First-principles data

When K2NaLiSSe in Pmm2, no. 25 (+0.5% biaxial strain parallel to (100)) is calculated with r²SCAN, the static dielectric constant κ is 10.1.

We ran HSE06 on a random alloy of PbSe0.244S0.756 in Fm-3m and found that its calculated band-gap bowing is -0.01 eV.

We ran r²SCAN on the (1 -1 0) surface of CuIn8(PF6)7F6 in P1, no. 1 (remark: perhaps lowered by a distortion) and found that its surface formation energy is 0.12 J/m2.

When Ca4SnP in P4/mmm, no. 123 is calculated with mBEEF (remark: doubtful: it includes the strain energy of another functional's geometry), the formation energy from the elements is -0.79 eV atom⁻¹.

We ran r²SCAN on MgNb2S4 in Pnnm, no. 58 and found that its bulk modulus divided by modulus of rigidity is 1.54, its longitudinal wave velocity is 6.28 km/s, its shear wave velocity is 3.71 km/s, its average sound velocity is 4.11 km/s, its θ_D is 466 K and its κ_min is 1.1 W/(m K).

We ran r²SCAN on SrAl2Si2 in P-3m1, no. 164 and found that its CIELAB lightness L* is 72, its color coordinate a* is 1, its CIE 1976 b* coordinate is -6 and its chroma C* is 6.

We ran r²SCAN on MnAu2 in Cmcm, no. 63 and found that its magnitude of the spin contribution to the manganese magnetic moment in the presence of SOC is 4.24 μ_B.

When C9H9N3O5 in P-1 is calculated with r²SCAN+rVV10, the energy above the convex hull is 439 meV per atom, the cohesive energy E_c is 4.78 eV atom⁻¹ and the density is 1.64 g/cm^3.

We ran r²SCAN+rVV10 on NaBeCrTe3 in Cmcm, no. 63 and found that its d_NN(Be–Te) is 2.43 Å, its d_NN(Cr–Te) is 2.76 Å and its d_NN(Na–Te) is 3.27 Å.

Experiment gives ZnSb2O6 (P42/mnm) a band gap of 3.35 eV (powder, UV-vis diffuse reflectance). We ran GW (G₀W₀@r²SCAN) on trirutile ZnSb2O6 and found that its calculated electronic band gap is 3.24 eV.

When BeCo2N2 in Pm, no. 6 is calculated with r²SCAN, the density is 5.75 g/cm^3, the energy relative to competing phases is 376 meV per atom and the cohesive energy E_c is 4.60 eV atom⁻¹.

When Mg2IrZn in Pmmn, no. 59 is calculated with r²SCAN, the magnitude of C_Q(Zn) is 13.8 MHz and the position of the highest-frequency peak in the zinc NQR spectrum is 4.10 MHz.

We ran r²SCAN on Ba5Ag5Zn2 in C2/m, no. 12 and found that its principal component of the electric field gradient at the zinc site is 4.56 ×10²¹ V/m², its (V_xx − V_yy)/V_zz at the Zn site is 0.28, its magnitude of C_Q(Zn) is 13.5 MHz and its position of the highest-frequency peak in the zinc NQR spectrum is 3.98 MHz.

We ran WC on RbGaBr6 in P1, no. 1 (remark: doubtful: it includes the strain energy of another functional's geometry) and found that its formation energy from the elements is -1.04 eV atom⁻¹.

We ran r²SCAN+rVV10 on La6As5P in C2/m, no. 12 and found that its single-crystal elastic constant C46 is 18.1 GPa.

We ran r²SCAN on V2CoNi in P4/mmm, no. 123 (remark: metallic, and in good metals electrons carry most of the heat) and found that its bulk modulus divided by modulus of rigidity is 2.58, its longitudinal wave velocity is 6.34 km/s, its shear wave velocity is 3.21 km/s, its average sound velocity is 3.59 km/s, its θ_D is 472 K and its κ_min is 1.4 W/(m K).